DFT results

Within HSE06 with spin–orbit coupling, the junction between Al0.875Ga0.125As0.0625Sb0.9375 and Zn0.5Mg0.5S0.25Te0.75, (110) orientation, at the in-plane lattice constant of GaSb (remark: this method failed a lab check: barrier for electrons) is found to have an electron barrier from the first layer into the second of -0.213 eV.

Cd16Hg8Mg8OSe31 in Cm was studied in HSEsol, where its calculated band gap with spin-orbit coupling equals 1.26 eV, its density equals 5.81 g/cm³ and its energy above competing phases equals 52 meV/atom.

Within DFT-PBEsol, GaIn3Mg2O8 in R-3m is found to have a formation energy of -1.98 eV/atom.

NaGaUO5 in C2/c was studied in r2SCAN shifted to the HSE06 gap with spin–orbit coupling, where its onset of direct absorption at 1 per μm equals 3.66 eV, its calculated onset above band gap equals 0.11 eV, its onset of direct absorption at 10 per μm equals 4.56 eV, its direct absorption at 589 nm equals 0.00 per μm and its efficiency of an ideal solar cell 0.5 μm thick by direct absorption equals 0.7 %.

Np3CdCs2S8 in Cm was studied in r2SCAN+rVV10, where its electron density of states mass equals 16 m_e, its effective density of conduction states at 300 K equals 1.6e+21 per cm³, its distance to the next conduction band of its spin equals 0.04 eV, its hole density of states mass equals 15 m_e, its effective density of valence states at 300 K equals 1.4e+21 per cm³ and its distance to the next valence band of its spin equals 0.07 eV.

Within DFT-HSE06, the (001) surface of Bi3SbSe3 in P21/m (ending in BiSe2 over 2 Bi, from the bulk band edges) is found to have a surface ionization energy of 5.14 eV.

RbKSb2O4 in C2 was studied in DFT-r2SCAN, where its electron density of states mass equals 0.84 m_e, its effective density of conduction states at 300 K equals 1.9e+19 per cm³, its distance to the next conduction band equals 1.55 eV, its hole mass equals 2.6 m_e, its hole density of states mass equals 5.8 m_e and its effective density of valence states at 300 K equals 3.5e+20 per cm³.

AuIrHf in I4mm was studied in DFT-r2SCAN, where its mean interband ε2 from 800 to 2500 nm equals 32.

CrBa2Cl6 in P21/c was studied in r2SCAN+U+rVV10, where its volume equals 27.6 Å³/atom.

Within DFT-r2SCAN, Ga3Ni2Eu in Cmcm is found to have a bulk modulus of 100 GPa.

Within r2SCAN+rVV10, AgOF2 in C2 is found to have a gap slope with pressure of 156 meV/GPa, a calculated gap slope with log volume of -1.83 eV, a calculated least direct gap slope with log volume of -1.88 eV, a log moment slope with log volume of 0.08 and a hydrostatic bulk modulus of 11.8 GPa.

C10H8Br2CdI2N2 in P21/c was studied in r2SCAN+rVV10, where its bulk modulus equals 12 GPa.

NaC2S2 in C2/m was studied in DFT-PBEsol, where its formation energy equals -0.08 eV/atom.

Within rVV10, tin monoxide in Pca21 (external pressure of 2 GPa) is found to have a lowest optical phonon at the zone centre (negative if imaginary) of 81.20 cm⁻¹.

Within r2SCAN+rVV10, LaGeI in P-3m1 is found to have a bulk modulus of 28 GPa.

Within r2SCAN+rVV10 with HSE06 band edges, a silver-for-cadmium substitution in rubidium cadmium chloride in Pnma is found to have an emission width at 300 K (electron capture at charge 0) of 0.56 eV.

Al8Fe2La in Pbam was studied in DFT-r2SCAN, where its mean Bader basin volume (La) equals 22.2 Å³, its mean Bader basin volume (Fe) equals 29.6 Å³ and its mean Bader basin volume (Al) equals 12.7 Å³.

A neutral vacant aluminum site in Al12W in Im-3 (in the aluminum-rich limit) was studied in DFT-r2SCAN, where its unrelaxed formation energy equals 1.94 eV and its change of net moment equals 0.0 μB.

Within DFT-r2SCAN, Pt2YCaP2 in P-3m1 is found to have an interband ε2 (3 eV) of 5.3 and an interband ε2 (5 eV) of 8.4.

Within r2SCAN+rVV10, calcium telluride in P63/mmc is found to have a share of the equilibrium shape on {0001} of 0.0 %.

AgNdAs2 in Pnma was studied in DFT-r2SCAN, where its field gradient Vzz (Ag) equals 0.13 ×10²¹ V/m² and its field gradient's asymmetry (Ag) equals 0.28.

Sn4Ir2Ba3 in C2/m was studied in DFT-r2SCAN, where its mean Bader charge (Ba) equals 1.21 e, its mean Bader charge (Ir) equals -1.21 e and its mean Bader charge (Sn) equals -0.30 e.

P-6m2 NbN(10-10) on Fm-3m HoS(100) was studied in r2SCAN+rVV10, where its work of separation equals 2.02 J/m², its shortest distance across equals 2.23 Å and its contact potential equals 3.36 eV.

Within r2SCAN+rVV10, PuPaBr6 in C2/m is found to have a magnetisation of 0.28 T and a spin polarisation at Fermi level of 100 %.

Within DFT-r2SCAN, Ca3BaGe4O12 in Pm (remark: doubtful) is found to have a hole mass (harmonic mean over directions) of 2.113 m_e.

Within r2SCAN with spin–orbit coupling, ZnRh2Ni6 in C2/m is found to have a spin magnetisation of 0.64 T.

Within r2SCAN with HSE06's shift, amorphous Al48La34Hf18 oxynitride with 48% N (remark: a learned potential made the glass) is found to have a calculated Tauc gap of 3.636 eV and a refractive index at 633 nm of 2.180.

Within GFN1-xTB (tight binding), alpha-Ti in P63/mmc (-2.4% uniaxial strain along [1-100]) is found to have an energy relative to the unstrained cell of 5.058 meV/atom and a uniaxial stress, positive in tension of -4.158 GPa.

P42/mnm TiO2(100) on P-3m1 CaI2(0001) was studied in r2SCAN+rVV10, where its work of separation equals 0.166 J/m², its shortest distance across equals 3.26 Å and its interface dipole equals 0.0856 eV.

Within DFT-r2SCAN, grattarolaite (Fe3O7P) is found to have a largest atomic moment of 3.71 μB, a magnetisation of 0.00 T and a lead of parallel spins over the best other order of -247 meV per magnetic atom. In experiments on it, the ordered moment is 4.3 μB (rhombohedral, non-centrosymmetric, powder, for Fe).

Within HSE06 with spin–orbit coupling, free holes in ThNa2F6 in P321 is found to have a highest power factor over relaxation time (300 K) of 14 ×10¹⁰ W/(m K² s), a highest power factor over relaxation time (600 K) of 20 ×10¹⁰ W/(m K² s) and a highest power factor over relaxation time (900 K) of 21 ×10¹⁰ W/(m K² s).

Within r2SCAN+rVV10, Li2S (111) (Fm-3m) on SrCaSn (100) (Pnma) is found to have a work of separation of 0.727 J/m², a shortest distance across of 2.87 Å and an interface dipole of -0.387 eV.